When Cu2In3Sn (Fmm2) is calculated with PET-OMAD, quasi-harmonic to first order, on a structure that the potential relaxed and DFT didn't, the mean linear thermal expansion at 300 K by a learned potential is 25.8 10⁻⁶/K, the thermal expansion along a at 300 K by a learned potential is 20.7 10⁻⁶/K, the thermal expansion along b at 300 K by a learned potential is 31.2 10⁻⁶/K and the thermal expansion along c at 300 K by a learned potential is 25.6 10⁻⁶/K.
When rhombohedral Ni2PbF6 (R32) is calculated with r²SCAN, the magnetic moment is 0.00 μB per atom.
When Sr2BiTaO6 (R-3) (+2% biaxial strain in the (0001) plane) is calculated with GGA-PBEsol, the mean electronic relative permittivity is 5.603, the long-wavelength refractive index (mean over directions) is 2.367 and the birefringence (extraordinary less ordinary index) is -0.070.
When CuCoMn2O6 (P1) is calculated with PET-OMat, quasi-harmonic to first order (on a structure that the potential relaxed and DFT didn't), the mean linear thermal expansion at 300 K by a learned potential is 8.4 10⁻⁶/K, the mean linear thermal expansion from 300 to 1000 K by a learned potential is 10.1 10⁻⁶/K, the thermal expansion along a at 300 K by a learned potential is 11.9 10⁻⁶/K, the thermal expansion along b at 300 K by a learned potential is 11.9 10⁻⁶/K and the thermal expansion along c at 300 K by a learned potential is 1.3 10⁻⁶/K.
We ran MACE-MPA-0 (machine-learned potential) on Ti2HfCN2 (I4/mmm) and found that its bulk modulus is 270 GPa.
We ran r²SCAN on tetragonal Zn2RbPS (I4mm) and found that its density is 4.07 g/cm³ and its energy above competing phases is -9 meV/atom.
We ran r²SCAN on trigonal AlGaInP3 (P3m1) and found that its electron effective mass is 0.16 electron masses.
We ran vdW-DF2 on hexagonal Al3Rh (P-6m2) and found that its density of states within about 0.2 eV of the Fermi level is 0.541 states/eV per atom, its elastic constant C11 is 101.5 GPa, its elastic constant C12 is 58.11 GPa, its elastic constant C13 is 47.10 GPa, its elastic constant C33 is 185.0 GPa and its elastic constant C44 is -2.23 GPa.
When orthorhombic Cu42Ba5P10 (Pmm2) is calculated with r²SCAN, the width of the hyperbolic range of photon energy is 0.00 eV, the chroma C* is 5, the lightness L* is 73, the redness a* is 3, the yellowness b* is 4 and the least plasma energy over polarisations is 1.81 eV.
When LaCoGe (P4/nmm) is calculated with GGA-PBEsol (remark: the magnetic order is undecided), the magnetic moment is 0.12 μB per atom.
When trigonal Sc2OCl (P-3m1) is calculated with HSE06+D3, the density is 3.72 g/cm³.
We ran r²SCAN on orthorhombic Al2EuS4 (Cccm) and found that its density is 3.43 g/cm³, its energy above competing phases is -70 meV/atom and its cohesive energy is 4.69 eV/atom.
When monoclinic TiLuO3Cl (C2/m) is calculated with GGA-PBE, the calculated least direct gap is 3.18 eV.
When CoKF3 (Pm-3m) is measured, the volume is 13.49 Å³/atom (diffraction). We ran r²SCAN on tetragonal CoKF3 (I4/mcm) and found that its volume is 13.3 Å³ per atom.
We ran r2SCAN+rVV10 on trigonal HgPtCs2 (P-3m1) and found that its shear modulus is 7.7 GPa and its Young's modulus is 20.7 GPa.
We ran GGA-PBE on trigonal Al2ScN3 (P3m1) and found that its electron effective mass is 1.07 electron masses.